Calculated properties

* AlKSi in #216: PBEsol+D3(BJ) direction-averaged hole mass mh (harmonic mean) 0.151 m0
* AlMnCu2 Heusler alloy: r²SCAN max. atomic moment 3.73 μ_B, μ0M 0.86 T, absolute spin polarisation at the Fermi level 9 %, energy by which FM order is favored over the best competing order 96 meV per magnetic atom [measured: ordered moment 3.7 μB (for Mn, 77 K, neutron diffraction), saturation magnetisation 0.912 T (low temperature, T to 0 K)]
* WV3 in #225: PET-OMAD-S (machine-learned potential) V/N 13.6 Å³ per atom
* Na3OCl in Pm-3m, +0.5% biaxial strain in the (001) plane: HSE06@PBE computed E_gap 3.69 eV
* LuCo4P3 in P4/mmm: r²SCAN density ρ 8.51 g cm⁻³, cohesive energy 4.94 eV per atom, electronic DOS g(EF) 0.52 per eV per atom
* ilmenite NiTiO3 in R-3: HSE03 (remark: not the ground state) computed E_gap 3.66 eV
* CdBrCl in #160: r²SCAN+D4 density ρ 4.64 g cm⁻³, formation energy ΔEcp relative to the most competing phases 6 meV atom⁻¹
* chalcopyrite silver indium sulfide: PET-OMAD-S (machine-learned potential) min. optical phonon freq. at Γ (imag. as negative) 34.34 cm⁻¹
* sodium bismuthate in #62: r²SCAN rigidity modulus 69 GPa, Young modulus 169 GPa
* Ni3Pr2As2P2 in #115: r²SCAN V/N 17.2 Å³ per atom
* zinc-blende ZnSe in F-43m, -1.5% biaxial strain in the (001) plane: PBEsol direction-averaged hole mass mh (harmonic mean) 0.217 m0, elastic strain energy 2.797 meV atom⁻¹, average in-plane normal stress (+ tensile, − compressive) -1.241 GPa [measured: unstrained ZnSe (zincblende, F-43m): hole mass 0.6 m_e]
* cesium hexabromopalladate(IV) in #164: HSEsol computed smallest valence-to-conduction band separation at the same k-point 1.92 eV, density ρ 4.53 g cm⁻³, formation energy ΔEcp relative to the most competing phases 46 meV atom⁻¹
* Hg in a 400 nm thick Ga19In17N36 layer doped to 3 × 10¹⁶ cm⁻³: VASP (HSE06 on PBE+U geometries) trap level above the valence band edge 0.7583 eV, open-circuit voltage 1.36 V
* rock-salt calcium selenide, ε_[001] = +3%, uniaxial: MACE-MPA-0+D3(BJ) (machine-learned potential) V/N 26.1 Å³ per atom
* HfSSe in #12, sheet, 2-layer-thick film: MACE-MPA-0+D3(BJ) (machine-learned potential) cleavage energy Ecl 0.44 J/m²
* Zr2CuP in P21/m: r²SCAN density ρ 6.73 g cm⁻³, formation energy ΔEcp relative to the most competing phases -13 meV atom⁻¹, cohesive energy 5.60 eV per atom, electronic DOS g(EF) 0.64 per eV per atom